First-principles data

At the r2SCAN meta-GGA level, Rh3ZnAl2 in P4/mmm shows an E_form of -0.98 eV/atom.
According to an independent-particle absorption spectrum (r²SCAN+D4, shifted to HSE06's gap), orthorhombic germanium monosulfide in No. 44 has a high-frequency dielectric constant ε∞ in the independent-particle approximation of 6.31, a zero-frequency birefringence at the independent-particle level of 0.059, a static refractive index in the independent-particle approximation of 2.51 and a calculated absorption onset relative to the band gap of 1.18 eV. Experimentally, GeS (Pnma) has an electronic permittivity of 14.8 (along c) and a refractive index of 3.48 (at 589 nm).
According to DFT (PBE), K2AgSb in Cmcm has a theoretical density of 3.63 g/cm3, an energy relative to competing phases of -31 meV/atom and an atomisation energy per atom of 2.16 eV/atom.
According to r2SCAN meta-GGA, monoclinic Ni6Co2MgCa3 in No. 6 has a magnetization M of 0.39 Bohr magnetons per atom.
According to DFT (PBE), tetragonal NbTaLi2O6 in No. 107 has a calculated E_gap of 1.95 eV.
At the HSE06@PBE level, monoclinic Ag6GeWS8 in No. 6 shows a calculated direct gap Eg,dir of 2.105 eV.
At the r2SCAN meta-GGA level, orthorhombic InAuBa6N2 in No. 38 shows an E_form of -0.52 eV/atom.
At the r²SCAN+rVV10 level, CaCd2As2 in P-3m1 shows a magnetization M of 0.00 Bohr magnetons per atom.